Simulation summary

| crystal | symmetry | theory | result | lab value |
|---|---|---|---|---|
| barite-type barium chromate | - | r²SCAN | Ba-site V$_{zz}$ 8.80 ×10²¹ V/m²; barium electric field gradient (EFG) asymmetry parameter 0.47; unsigned quadrupole coupling constant (QCC) of Ba 50.2 MHz; Ba NQR frequency ν$_{NQR}$ (highest line) 26.0 MHz; Cr-site V$_{zz}$ -1.54 ×10²¹ V/m²; chromium electric field gradient (EFG) asymmetry parameter 0.21 | field gradient asymmetry 0.16 (for Cr, at room temperature, by nuclear magnetic resonance, on a powder) |
| sodium copper tin oxide NaCuSnO$_3$ | Pnma | r²SCAN | Na-site V$_{zz}$ 1.76 ×10²¹ V/m²; sodium electric field gradient (EFG) asymmetry parameter 0.95; unsigned quadrupole coupling constant (QCC) of Na 4.43 MHz; Na NQR frequency ν$_{NQR}$ (highest line) 2.52 MHz; Cu-site V$_{zz}$ -8.81 ×10²¹ V/m²; copper electric field gradient (EFG) asymmetry parameter 0.09 | - |
| AgCl$_2$F$_6$Os | Cmmm | r²SCAN+rVV10 | Ag-site V$_{zz}$ -4.38 ×10²¹ V/m²; silver electric field gradient (EFG) asymmetry parameter 0.94; Cl-site V$_{zz}$ 56.0 ×10²¹ V/m²; chlorine electric field gradient (EFG) asymmetry parameter 0.08; unsigned quadrupole coupling constant (QCC) of Cl 111 MHz; Cl NQR frequency ν$_{NQR}$ (highest line) 55.4 MHz | - |
| intermetallic SrCaAu$_2$In$_4$ | Amm2 | r²SCAN | Sr-site V$_{zz}$ 5.03 ×10²¹ V/m²; strontium electric field gradient (EFG) asymmetry parameter 0.62; unsigned quadrupole coupling constant (QCC) of Sr 37.1 MHz; Sr NQR frequency ν$_{NQR}$ (highest line) 5.98 MHz; Ca-site V$_{zz}$ 1.87 ×10²¹ V/m²; calcium electric field gradient (EFG) asymmetry parameter 0.75 | - |
| pekovite (B$_2$O$_8$Si$_2$Sr) | - | r²SCAN | Sr-site V$_{zz}$ 4.47 ×10²¹ V/m²; strontium electric field gradient (EFG) asymmetry parameter 0.11; unsigned quadrupole coupling constant (QCC) of Sr 33.0 MHz; Sr NQR frequency ν$_{NQR}$ (highest line) 5.49 MHz; Si-site V$_{zz}$ 1.01 ×10²¹ V/m²; silicon electric field gradient (EFG) asymmetry parameter 0.60 | - |
| intermetallic SrPt$_3$Bi$_3$ | P6$_3$/m | r²SCAN+rVV10 | Sr-site V$_{zz}$ 0.09 ×10²¹ V/m²; strontium electric field gradient (EFG) asymmetry parameter 0.00; unsigned quadrupole coupling constant (QCC) of Sr 0.680 MHz; Sr NQR frequency ν$_{NQR}$ (highest line) 0.113 MHz; Bi-site V$_{zz}$ -20.3 ×10²¹ V/m²; bismuth electric field gradient (EFG) asymmetry parameter 0.05 | - |
| intermetallic Sr$_4$RhAg$_3$ | Pmm2 | r²SCAN | Rh-site V$_{zz}$ -3.15 ×10²¹ V/m²; rhodium electric field gradient (EFG) asymmetry parameter 0.81 | - |
| HfZrPdZn | P4mm | r²SCAN | Zn-site V$_{zz}$ 0.55 ×10²¹ V/m²; zinc electric field gradient (EFG) asymmetry parameter 0.37; unsigned quadrupole coupling constant (QCC) of Zn 1.62 MHz; Zn NQR frequency ν$_{NQR}$ (highest line) 0.474 MHz | - |
| Sr2Ga5Al3 | P-4m2 | r²SCAN | Sr-site V$_{zz}$ 1.78 ×10²¹ V/m²; strontium electric field gradient (EFG) asymmetry parameter 0.31; unsigned quadrupole coupling constant (QCC) of Sr 13.1 MHz; Sr NQR frequency ν$_{NQR}$ (highest line) 2.16 MHz | - |
| B$_2$Se$_6$Sr | Cmce | r²SCAN+rVV10 | Sr-site V$_{zz}$ 4.13 ×10²¹ V/m²; strontium electric field gradient (EFG) asymmetry parameter 0.73; unsigned quadrupole coupling constant (QCC) of Sr 30.5 MHz; Sr NQR frequency ν$_{NQR}$ (highest line) 4.86 MHz; B-site V$_{zz}$ -0.29 ×10²¹ V/m²; boron electric field gradient (EFG) asymmetry parameter 0.93 | - |
| CdCl$_3$FK$_2$ | Immm | r²SCAN+rVV10 | K-site V$_{zz}$ -0.71 ×10²¹ V/m²; potassium electric field gradient (EFG) asymmetry parameter 0.12; unsigned quadrupole coupling constant (QCC) of K 1.03 MHz; K NQR frequency ν$_{NQR}$ (highest line) 0.515 MHz; Cd-site V$_{zz}$ -5.51 ×10²¹ V/m²; cadmium electric field gradient (EFG) asymmetry parameter 0.30 | - |
| lanthanum beryllium gallium oxide La$_2$BeGa$_2$O$_7$ | P$\bar{4}$2$_1$m | r²SCAN | La-site V$_{zz}$ -20.5 ×10²¹ V/m²; lanthanum electric field gradient (EFG) asymmetry parameter 0.01; unsigned quadrupole coupling constant (QCC) of La 102 MHz; La NQR frequency ν$_{NQR}$ (highest line) 21.9 MHz; Be-site V$_{zz}$ -0.02 ×10²¹ V/m²; beryllium electric field gradient (EFG) asymmetry parameter 0.00 | - |
| Sr2ZnGe2OS6 | P-421m | r²SCAN | Sr-site V$_{zz}$ 2.18 ×10²¹ V/m²; strontium electric field gradient (EFG) asymmetry parameter 0.98; unsigned quadrupole coupling constant (QCC) of Sr 16.1 MHz; Sr NQR frequency ν$_{NQR}$ (highest line) 2.46 MHz; Zn-site V$_{zz}$ -0.95 ×10²¹ V/m²; zinc electric field gradient (EFG) asymmetry parameter 0.00 | - |
| Tutton salt K$_2$Zn(SeO$_4$)$_2$·6H$_2$O | - | r²SCAN | K-site V$_{zz}$ 0.65 ×10²¹ V/m²; potassium electric field gradient (EFG) asymmetry parameter 0.85; unsigned quadrupole coupling constant (QCC) of K 0.955 MHz; K NQR frequency ν$_{NQR}$ (highest line) 0.532 MHz; Zn-site V$_{zz}$ -4.17 ×10²¹ V/m²; zinc electric field gradient (EFG) asymmetry parameter 0.05 | - |
| As$_3$La$_6$SeTe$_2$ | C2/m | r²SCAN+rVV10 | Te-site V$_{zz}$ 0.57 ×10²¹ V/m²; tellurium electric field gradient (EFG) asymmetry parameter 0.77; Se-site V$_{zz}$ -0.62 ×10²¹ V/m²; selenium electric field gradient (EFG) asymmetry parameter 0.36 | - |
| antiperovskite AlLa$_3$N | Pm$\bar{3}$m | r²SCAN+rVV10 | La-site V$_{zz}$ -26.8 ×10²¹ V/m²; lanthanum electric field gradient (EFG) asymmetry parameter 0.00; unsigned quadrupole coupling constant (QCC) of La 133 MHz; La NQR frequency ν$_{NQR}$ (highest line) 28.6 MHz; Al-site V$_{zz}$ 0.00 ×10²¹ V/m²; N-site V$_{zz}$ 0.00 ×10²¹ V/m² | - |